Laboratory data

KNO3 (R3m, hexagonal axes, 15 atoms per cell, single crystal, 123 K, single-crystal X-ray diffraction) was studied experimentally, and its volume of the unit cell equals 225.6 Å³.

As measured, BaY2ZnO5 (orthorhombic green phase (BaY2CuO5 type), Pnma, 36 atoms per cell, (Pbnm setting, x-ray powder Rietveld refinement) is found to have a volume of the unit cell of 498 Å³.

As measured, Nb3Sn (Pm-3n, Z = 2, diffraction) is found to have a volume of the unit cell of 148 Å³.

Rb2KGaF6 (cubic Fm-3m, Fm-3m, 40 atoms per cell) was studied experimentally, and its volume of the unit cell equals 683.1 Å³.

As measured, Ce4Ga5Br2 (Cmmm, 44 atoms per cell, diffraction) is found to have a volume of the unit cell of 1123 Å³.

As measured, Yb3Ni7B2 (P63/mmc, Z = 2, 298 K) is found to have a volume of the unit cell of 309.6 Å³.

As measured, Gd (α, hP2, P63/mmc, 2 atoms per cell, 298 K) is found to have a volume of the unit cell of 66.1 Å³.

As measured, PH6NO2 (Cmme, Z = 4, diffraction) is found to have a volume of the unit cell of 340.2 Å³.

YbInCu4 (F-43m, Z = 4, diffraction) was studied experimentally, and its volume of the unit cell equals 366.7 Å³.

As measured, Tm(OH)3 (hexagonal, P63/m, 14 atoms per cell) is found to have a volume of the unit cell of 116.6 Å³.

As measured, Ni17S18 (P3121, Z = 3, diffraction) is found to have a volume of the unit cell of 1467 Å³.

Ti (ω, hP2, P6/mmm, 3 atoms per cell, metastable, decompressed) was studied experimentally, and its volume of the unit cell equals 52.11 Å³.

As measured, KThCuS3 (Cmcm, 24 atoms per cell) is found to have a volume of the unit cell of 595.7 Å³.

Na2MnP5O15 (P21/m, 46 atoms per cell, diffraction) was studied experimentally, and its volume of the unit cell equals 597.6 Å³.

As measured, C (R-3m, hexagonal axes, 180 atoms per cell, diffraction) is found to have a volume of the unit cell of 1791 Å³.

As measured, Bi12SiO20 (I23, 66 atoms per cell, single crystal) is found to have a volume of the unit cell of 1031 Å³.

As measured, Al3Nb (I4/mmm, Z = 2, diffraction) is found to have a volume of the unit cell of 127.2 Å³.

As measured, Tb (hcp, P63/mmc, 2 atoms per cell) is found to have a volume of the unit cell of 63.39 Å³.

Eu3Ga4Ni4 (I-43m, 22 atoms per cell, diffraction) was studied experimentally, and its volume of the unit cell equals 422.7 Å³.

As measured, GaRh (Pm-3m, Z = 1, diffraction) is found to have a volume of the unit cell of 27.09 Å³.

As measured, LiPPbO4 (Pna21, 56 atoms per cell, diffraction) is found to have a volume of the unit cell of 734.1 Å³.

LuPO4 (zircon, I41/amd, Z = 4, 298 K, powder XRD Rietveld) was studied experimentally, and its volume of the unit cell equals 274.6 Å³.

C2H6ON5Cl (P-1, Z = 2, 93 K, diffraction) was studied experimentally, and its volume of the unit cell equals 299.5 Å³.

FeNi3 (L1_2, Pm-3m, Z = 1) was studied experimentally, and its volume of the unit cell equals 44.36 Å³.

LuCu5 (F-43m, 24 atoms per cell, powder) was studied experimentally, and its volume of the unit cell equals 338.6 Å³.

As measured, Li2TlAu (F-43m, 16 atoms per cell, diffraction) is found to have a volume of the unit cell of 280.9 Å³.

CaGaPt (Pnma, Z = 4, diffraction) was studied experimentally, and its volume of the unit cell equals 241.7 Å³.

As measured, Na2CuP (Cmcm, Z = 4) is found to have a volume of the unit cell of 320.7 Å³.

As measured, LiFePO4 (Pnma, 28 atoms per cell, diffraction) is found to have a volume of the unit cell of 291.4 Å³.

As measured, PrCu3Fe4O12 (cubic AA'3B4O12-type perovskite, Im-3, Z = 2) is found to have a volume of the unit cell of 405.8 Å³.

TmZn (Pm-3m, 2 atoms per cell) was studied experimentally, and its volume of the unit cell equals 43.24 Å³.

CsEuF3 (Pm-3m, Z = 1) was studied experimentally, and its volume of the unit cell equals 109.2 Å³.